Computed values

Pu3NpRb4S8 [No. 166] was studied in r²SCAN+rVV10 shifted to the HSE06 gap, where its theoretical optical absorption onset relative to Eg equals 0.00 eV, its E_onset (direct absorption, α = 10/μm) equals 1.95 eV, its direct optical absorption coefficient α at λ = 589 nm equals 15 per μm and its limiting efficiency of a 0.5-micrometre-thick solar cell based on the direct absorption spectrum equals 28.5 %.
Within DFT (PBEsol), IrCu2Ga [P4/mmm] is found to have a B0 of 206 GPa.
Within r²SCAN+U, MnIn2F6 [P-1] is found to have an energy above hull (E_hull) of 4 meV per atom and a density ρ of 5.31 g cm⁻³.
Within r2SCAN meta-GGA, Sn(AsO4)(OH) [P-1] is found to have an energy above hull (E_hull) of 0.0 meV per atom, an E_coh per atom of 4.31 eV per atom, a density ρ of 4.57 g cm⁻³ and a SOC-corrected formation energy of -1.473 eV per atom.
PaYSe4 [No. 12] (absolute temperature 600 K) was studied in r²SCAN+rVV10, where its median vg (heat carriers, lowest-κ direction) equals 1.2 km s⁻¹ and its median lifetime of heat-carrying phonons along the direction of lowest thermal conductivity equals 26 ps.
Within SCAN+rVV10, Mg4ZnS5 [I-4m2] is found to have a harmonic average of the effective mass of holes over crystal directions of 0.819 mₑ.
Within r²SCAN with spin–orbit coupling, GaNa3K2Br6 [No. 12] is found to have a valence-band spin splitting of 0.00 meV, a linear-in-k valence-band spin-splitting parameter of 0.00 eV Å, a spin-splitting energy ΔE (CB) of 0.00 meV and a conduction band spin splitting parameter αc of 0.00 eV Å.
K2ZnSbH [P21/m] was studied in HSE06 hybrid DFT, where its theoretical Eg equals 2.37 eV.
Within MN15-L, L12 CrPt3 [Pm-3m] is found to have an electronic DOS in a window of about ±0.2 eV centered on the Fermi energy of 1.300 states/eV per atom, a mean Fermi velocity ⟨vF⟩ of 3.381 10⁵ m/s, a spin polarisation in the vicinity of the Fermi level of 52.63 % and a largest local magnetic moment (spin contribution) of 3.625 μ_B. When CrPt3 (Pm-3m) is measured, the ordered moment is 2.88 μB (for Cr, polarized neutron diffraction).
The (10-11) facet of Cr3NiAg2Se8 [No. 166] (a half layer of Cr termination above Ag) was studied in r2SCAN meta-GGA, where its azimuthally averaged tensile surface stress equals 0.5 N/m.
SbSiTe3 [No. 148] was studied in r²SCAN+rVV10, where its Te-site Vzz equals 28.5 ×10²¹ V/m² and its ηQ(Te) equals 0.22.
Within r²SCAN+rVV10, Be3ScAs3 [No. 148] is found to have a volume of 16.4 A^3/atom.
Within WC, the (10-10) facet of Ga3RuY3Ge2 [No. 189] (17.9 Å thick film) (remark: doubtful: it includes the strain energy of another functional's geometry) is found to have an E_surf of 1.36 J/m2.
Cd_Cr in CrScNa2Se4 [No. 10] (1-in-4 replacement) was studied in PBEsol+DMFT, where its maximum PM-phase persistent d-shell moment equals 3.287 μ_B and its maximum instantaneous local moment of a d shell equals 3.491 μ_B.
Ta_Nb (q = 0) in WNb2TaS8 [No. 44] (24-atom supercell, referenced to the pure elements) was studied in rVV10 (remark: doubtful: the cells may differ in a second way, such as a distortion that only some of them made, so their differences needn't come from the stated change), where its energy of formation equals 0.01 eV.
a MgAl2C2 (0001) [P-3m1]/La2O3 (0001) [P-3m1] stack was studied in r²SCAN+rVV10 with HSE06 band edges, where its Ev(MgAl2C2) - Ev(La2O3) equals 2.77 eV and its Ec(MgAl2C2) - Ec(La2O3) equals 0.0204 eV.
Within r2SCAN meta-GGA, Pd3BeP16F48 [No. 216] is found to have a volume of 16.6 A^3/atom.
Within vdW-DF-cx, Sr2TeBr2 [R-3m] is found to have a volume of 35.4 A^3/atom.
InAuSb2 [Cmmm] was studied in DFT (PBEsol), where its formation energy per atom equals -0.06 eV per atom.
K3OsO6H2 [No. 11] was studied in HSE06 hybrid DFT, where its theoretical minimum vertical gap between the valence and conduction bands equals 2.17 eV.
Zn2BaK2O4 [No. 12] was studied in HSE06 hybrid DFT, where its theoretical Eg equals 3.36 eV.
Within r2SCAN meta-GGA, Al2Mn2Ge [No. 164] is found to have a volume of 15.2 A^3/atom.
Within r2SCAN meta-GGA, Sn7Nb10 [No. 162] is found to have an imaginary part of the interband dielectric function at 0.5 eV of 83, an imaginary part of the interband dielectric function at 0.75 eV of 52, an imaginary part of the interband dielectric function at 1 eV of 40, an imaginary part of the interband dielectric function at 1.25 eV of 29, an imaginary part of the interband dielectric function at 1.5 eV of 24 and an imaginary part of the interband dielectric function at 2 eV of 20.
Within DFT (PBEsol), the (100) facet of MnInF3 [No. 40] (6.1 Å thick film) (remark: not the ground state) is found to have a largest local magnetic moment (spin contribution) of 4.140 μ_B.
Within r2SCAN meta-GGA, Pt8Ni4Y [No. 139] is found to have an Y-site Vzz of 1.71 ×10²¹ V/m², a ηQ(Y) of 0.00, a Ni-site Vzz of -4.01 ×10²¹ V/m², a ηQ(Ni) of 0.14, a Ni quadrupolar coupling constant CQ (absolute value) of 15.7 MHz and a maximum nickel nuclear quadrupole resonance (NQR) frequency of 7.87 MHz.
Within r2SCAN meta-GGA, WTaAgO6 [No. 146] is found to have a hole Fröhlich parameter αh of 3.59, a hole polaron stabilization energy of 294 meV and an average longitudinal optical (LO) phonon energy of 78 meV.
BiSeAt [No. 156] was studied in HSE06 hybrid DFT, where its theoretical Eg equals 1.78 eV.
FeSi-type OsSi [P213] was studied in r²SCANh, where its theoretical minimum vertical gap between the valence and conduction bands equals 1.16 eV. Experimentally, it has a band gap of 0.34 eV (cubic).
CoFe6Si [No. 123] was studied in r2SCAN meta-GGA, where its density of states at the Fermi level equals 0.53 per eV per atom.
Within r²SCAN with HSE06 band edges, vanadium on the magnesium site in wurtzite-derived Mg2PN3 is found to have a (2+/3+) charge transition level below the CBM of 5.03 eV, a (+/2+) charge transition level above the VBM of 0.97 eV, a (+/2+) charge transition level below the CBM of 4.09 eV, a (0/+) charge transition level above the VBM of 2.52 eV and a (0/+) charge transition level below the CBM of 2.54 eV.
ZrO2 (111) (baddeleyite structure) with a Rh (111) overlayer was studied in r²SCAN+rVV10 with HSE06 band edges, where its Schottky barrier to the conduction band equals 1.91 eV.
Within r2SCAN meta-GGA, SnZn2SiN4 [No. 82] (-1% isotropic strain within the (001) plane) (remark: without LO-TO splitting) is found to have a highest Γ-point phonon frequency of 805 cm^-1.